With r²SCAN, we obtain for Cu₃PtSr₂ in Pmm2 a computed band gap of 0.0 eV.

Calculations on R-3m Ti5Al2C3(0001) on Pm-3m ErMg(110), fit 3 with r2SCAN+rVV10 yield a work of separation of 2.96 J/m², a shortest distance across of 3.02 Å and a contact potential of 1.00 eV.

With r2SCAN+rVV10 with HSE06 band edges, we obtain for a bromine-on-selenium substitution (BrSe) in SeSi₂ in Cmcm (under the most favorable growth conditions for the defect) a formation energy with Fermi level at valence band top (charge +1) of 1.10 eV, a formation energy with Fermi level at valence band top (charge 0) of 1.42 eV and a formation energy with Fermi level at valence band top (charge -1) of 2.00 eV.

With r2SCAN+rVV10 shifted to the HSE06 gap, we obtain for francium peroxide in Immm a refractive index at long wavelengths of 1.81, an electronic permittivity of 3.28, a refractive index at 589 nm of 1.85, a birefringence at long wavelengths of 0.069, a birefringence at 589 nm of 0.070 and an onset of direct absorption at 1 per μm of 3.38 eV.

With r²SCAN, we obtain for C₄PtZr₆ in Cmcm a reflectance (450 nm) of 41 %, a reflectance (550 nm) of 41 %, a reflectance (633 nm) of 43 % and a reflectance (650 nm) of 44 %.

Calculations on Ca₂IrLa in Cmcm with r2SCAN+rVV10 yield an elastic constant (C11) of 79.5 GPa, an elastic constant (C12) of 22.7 GPa, an elastic constant (C13) of 22.9 GPa, an elastic constant (C22) of 40.3 GPa, an elastic constant (C23) of 13.9 GPa and an elastic constant (C33) of 57.9 GPa.

With HSE, we obtain for a gallium-on-cadmium substitution (GaCd) in ordered Cd₀.₂₅Zn₀.₇₅Se in Cm (substituted fraction x = 1/4) a computed widest gap near the Fermi level of 1.656 eV and a computed gap between filled and empty levels of 0.000 eV. When Cd0.25Zn0.75Se (alloy, F-43m) is measured, the band gap is 2.46 eV (film, 15 K, photoluminescence).

With r²SCAN, we obtain for Ag₂GdSi₂(001) in I4/mmm (top layer Si, then Gd) a work function of 4.8 eV.